compound & method & unit cell volume \\
\hline
NiP3 (NiP3 type, Im-3, 32 atoms per cell, XRD) & experiment & 478.7 Å³, or 14.96 Å³ per atom \\
KBiP2Se6 (P21, Z = 2, diffraction) & experiment & 542.6 Å³, or 27.13 Å³ per atom \\